Computed values

DFT-r2SCAN gives BaAu (space group Pnma, #62) an energy above the hull (EAH) of 0.0 meV atom⁻¹, a cohesive energy of 3.52 eV atom⁻¹, an electronic density of states at the Fermi level N(EF) of 0.64 per eV per atom, a bare Sommerfeld coefficient of 3.00 mJ/(mol K²), a volumetric mass density of 8.29 g/cm³ and a formation energy with SOC of -0.779 eV atom⁻¹. a learned potential, harmonic, at constant volume, without any electrons' part, on a structure that the potential relaxed and DFT didn't predicts that NiMn4O5 (space group R-3m, #166) (element: O) has a constant-volume heat capacity CV at 298 K (MLIP, harmonic approximation) of 209 J/(mol K). DFT-r2SCAN predicts that MnRu2Zn (space group P4/mmm, #123) has an energy above the hull (EAH) of 49 meV atom⁻¹, a cohesive energy of 4.39 eV atom⁻¹, an electronic density of states at the Fermi level N(EF) of 0.44 per eV per atom, a bare Sommerfeld coefficient of 4.12 mJ/(mol K²) and a volumetric mass density of 10.08 g/cm³. PBEsol+DMFT at 600 K with a fixed double counting gives YTh3Cr8Al6C6 (space group Cm) (double counting: fixed, bands: pbesol, kelvin: 600) a magnetic-ion character at the poorer band edge in DMFT, set to 0 if gapless or if a wide band determines the gap of 0.00 % and an electronic heat capacity coefficient by DMFT of 74 mJ/(mol K²). r2SCAN+rVV10 predicts that Rb2YBiSe4 (space group P2/m, #10) has an isochoric heat capacity CV at T = 50 K of 99.2 J/(mol K), an isochoric heat capacity CV at T = 100 K of 160.8 J/(mol K), an isochoric heat capacity CV at T = 200 K of 188.8 J/(mol K), an isochoric heat capacity CV at T = 298 K of 194.4 J/(mol K), an isochoric heat capacity CV at T = 600 K of 198.4 J/(mol K) and an isochoric heat capacity CV at T = 1000 K of 199.2 J/(mol K). DFT-r2SCAN gives NiAsSe (space group P213, #198) a S_vib(50 K) of 6.0 J/(mol K), a S_vib(100 K) of 26.4 J/(mol K), a S_vib(200 K) of 65.4 J/(mol K), a S_vib(298 K) of 92.4 J/(mol K), a S_vib(600 K) of 142.8 J/(mol K) and a S_vib(1000 K) of 180.6 J/(mol K). In experiments on MgSiO3 (R-3), the heat capacity is 77 J/(mol K) (300 K, smoothed fit to three published calorimetric data sets). DFT-r2SCAN predicts that akimotoite (MgSiO3) (space group R-3) has an isochoric heat capacity CV at T = 50 K of 2.0 J/(mol K), an isochoric heat capacity CV at T = 100 K of 15.0 J/(mol K), an isochoric heat capacity CV at T = 200 K of 52.0 J/(mol K), an isochoric heat capacity CV at T = 298 K of 78.0 J/(mol K), an isochoric heat capacity CV at T = 600 K of 109.0 J/(mol K) and an isochoric heat capacity CV at T = 1000 K of 118.5 J/(mol K). DFT-r2SCAN predicts that Hf2WRu5B2 (space group P4/mbm) has an energy above the hull (EAH) of 0.0 meV atom⁻¹, a cohesive energy of 7.10 eV atom⁻¹, an electronic density of states at the Fermi level N(EF) of 0.18 per eV per atom, a bare Sommerfeld coefficient of 4.1 mJ/(mol K²), a volumetric mass density of 13.14 g/cm³ and a formation energy with SOC of -0.649 eV atom⁻¹. DFT-r2SCAN predicts that Sc2PtAl (space group P4/mmm, #123) has an energy above the hull (EAH) of 66 meV atom⁻¹, a cohesive energy of 5.24 eV atom⁻¹, an electronic density of states at the Fermi level N(EF) of 0.34 per eV per atom, a bare Sommerfeld coefficient of 3.20 mJ/(mol K²), a volumetric mass density of 7.03 g/cm³ and a formation energy with SOC of -0.898 eV atom⁻¹. DFT-PBEsol gives CsCl-type LuHg (space group Pm-3m, #221) a coefficient of linear expansion at room temperature averaged over the three principal axes of 13.14 ppm/K, a Grüneisen constant γ at room temperature of 1.787, a Cp at room temperature of 51.38 J/(mol K) and an entropy at 298.15 K of 106.24 J/(mol K). r2SCAN+rVV10 gives SrCoGe (space group P4/nmm, #129) an energy above the hull (EAH) of 136 meV atom⁻¹, a cohesive energy of 4.02 eV atom⁻¹, an electronic density of states at the Fermi level N(EF) of 0.55 per eV per atom, a bare Sommerfeld coefficient of 3.90 mJ/(mol K²) and a volumetric mass density of 5.06 g/cm³. r2SCAN+rVV10 gives Rb2Ag3PaBr12 (space group R-3m) an energy above the hull (EAH) of 94 meV atom⁻¹, a cohesive energy of 3.06 eV atom⁻¹, an electronic density of states at the Fermi level N(EF) of 0.06 per eV per atom, a bare Sommerfeld coefficient of 2.5 mJ/(mol K²), a volumetric mass density of 3.86 g/cm³ and a formation energy with SOC of -1.068 eV atom⁻¹. DFT-r2SCAN gives TiNbPd4 (space group Pmmm) an energy above the hull (EAH) of 26 meV atom⁻¹, a cohesive energy of 5.11 eV atom⁻¹, an electronic density of states at the Fermi level N(EF) of 0.67 per eV per atom, a bare Sommerfeld coefficient of 9.54 mJ/(mol K²) and a volumetric mass density of 10.21 g/cm³. r2SCAN, harmonic, at constant volume predicts that Hf3SnO8 (space group P2, #3) has a harmonic heat capacity CV at 298 K (r2SCAN) of 228 J/(mol K). DFT-r2SCAN predicts that LiPrSn (space group P63mc, #186) has a S_vib(50 K) of 16.2 J/(mol K), a S_vib(100 K) of 44.1 J/(mol K), a S_vib(200 K) of 83.7 J/(mol K), a S_vib(298 K) of 110.4 J/(mol K), a S_vib(600 K) of 160.5 J/(mol K) and a S_vib(1000 K) of 198.3 J/(mol K). PBEsol+DMFT predicts that Cr2NiCu (space group P4/mmm, #123) has an electronic heat capacity coefficient of 16.596 mJ/(mol K²). DFT-r2SCAN gives LiAg3Ru2O6 (space group C2/m) an isochoric heat capacity CV at T = 50 K of 50 J/(mol K), an isochoric heat capacity CV at T = 100 K of 109 J/(mol K), an isochoric heat capacity CV at T = 200 K of 193 J/(mol K), an isochoric heat capacity CV at T = 298 K of 238 J/(mol K), an isochoric heat capacity CV at T = 600 K of 281 J/(mol K) and an isochoric heat capacity CV at T = 1000 K of 293 J/(mol K). PBEsol+DMFT predicts that TiNb3S4Se4 (space group P3m1, #156) (under 3 GPa pressure) has an electronic heat capacity coefficient of 25.06 mJ/(mol K²). DFT-r2SCAN gives MgZrIr4Zn2 (space group P4/mmm) an energy above the hull (EAH) of 65 meV atom⁻¹, a cohesive energy of 5.37 eV atom⁻¹, an electronic density of states at the Fermi level N(EF) of 0.32 per eV per atom, a bare Sommerfeld coefficient of 6.00 mJ/(mol K²), a volumetric mass density of 14.2 g/cm³ and a formation energy with SOC of -0.494 eV atom⁻¹. DFT-r2SCAN gives Ta5Nb4Au (space group P4/mmm, #123) an energy above the hull (EAH) of 48 meV atom⁻¹, a cohesive energy of 6.91 eV atom⁻¹, an electronic density of states at the Fermi level N(EF) of 0.99 per eV per atom, a bare Sommerfeld coefficient of 23.4 mJ/(mol K²), a volumetric mass density of 13.63 g/cm³ and a formation energy with SOC of -0.031 eV atom⁻¹. DFT-r2SCAN gives amorphous Zr–Cu (62 at.% Zr and 38 at.% Cu) (remark: a learned potential made the glass) a phonon entropy at room temperature of 4.58 k_B per atom and a zero-point energy of 25.8 meV atom⁻¹. DFT-r2SCAN gives Mg4SnBiN (space group Cmcm, #63) an energy above the hull (EAH) of 131 meV atom⁻¹, a cohesive energy of 2.83 eV atom⁻¹, an electronic density of states at the Fermi level N(EF) of 0.34 per eV per atom, a bare Sommerfeld coefficient of 5.60 mJ/(mol K²), a volumetric mass density of 5.21 g/cm³ and a formation energy with SOC of -0.379 eV atom⁻¹. DFT-r2SCAN predicts that LaYNiPd (space group Amm2, #38) has an energy above the hull (EAH) of 41 meV atom⁻¹, a cohesive energy of 4.77 eV atom⁻¹, an electronic density of states at the Fermi level N(EF) of 0.66 per eV per atom, a bare Sommerfeld coefficient of 6.20 mJ/(mol K²) and a volumetric mass density of 7.19 g/cm³. DFT-r2SCAN predicts that Ca5Mg3 (space group P4/mmm, #123) has an energy above the hull (EAH) of 18 meV atom⁻¹, a cohesive energy of 2.00 eV atom⁻¹, an electronic density of states at the Fermi level N(EF) of 0.90 per eV per atom, a bare Sommerfeld coefficient of 16.96 mJ/(mol K²) and a volumetric mass density of 1.65 g/cm³. DFT-r2SCAN predicts that Y2IrAuAl4 (space group Amm2, #38) has an energy above the hull (EAH) of 50 meV atom⁻¹, a cohesive energy of 4.99 eV atom⁻¹, an electronic density of states at the Fermi level N(EF) of 0.35 per eV per atom, a bare Sommerfeld coefficient of 6.56 mJ/(mol K²), a volumetric mass density of 7.29 g/cm³ and a formation energy with SOC of -0.861 eV atom⁻¹. DFT-r2SCAN predicts that V4MoSn (space group P4/mmm, #123) has an energy above the hull (EAH) of 90 meV atom⁻¹, a cohesive energy of 4.65 eV atom⁻¹, an electronic density of states at the Fermi level N(EF) of 0.61 per eV per atom, a bare Sommerfeld coefficient of 8.58 mJ/(mol K²), a volumetric mass density of 7.62 g/cm³ and a formation energy with SOC of -0.051 eV atom⁻¹. PBEsol+DMFT predicts that TaVSi (space group P4/nmm, #129) has an electronic heat capacity coefficient of 3.921 mJ/(mol K²). PBEsol+DMFT gives Zr2VS2Se4 (space group P3m1) an electronic heat capacity coefficient of 74.925 mJ/(mol K²). PBEsol+DMFT gives VCrIr3Co3 (space group P-6m2, #187) an electronic heat capacity coefficient of 30.056 mJ/(mol K²). DFT-r2SCAN predicts that CuTi16S32 (space group R3m, #160) has an energy above the hull (EAH) of 8 meV atom⁻¹, a cohesive energy of 5.01 eV atom⁻¹, an electronic density of states at the Fermi level N(EF) of 0.14 per eV per atom, a bare Sommerfeld coefficient of 15.7 mJ/(mol K²) and a volumetric mass density of 3.23 g/cm³. PET-MAD, harmonic, at constant volume, on a structure that the potential relaxed and DFT didn't predicts that YCu3O6 (space group C2/c) has a constant-volume heat capacity CV at 298 K (MLIP, harmonic approximation) of 190 J/(mol K). DFT-r2SCAN gives Pd2In (space group Pnma) a S_vib(50 K) of 15.9 J/(mol K), a S_vib(100 K) of 47.1 J/(mol K), a S_vib(200 K) of 91.8 J/(mol K), a S_vib(298 K) of 120.3 J/(mol K), a S_vib(600 K) of 171.6 J/(mol K) and a S_vib(1000 K) of 209.7 J/(mol K).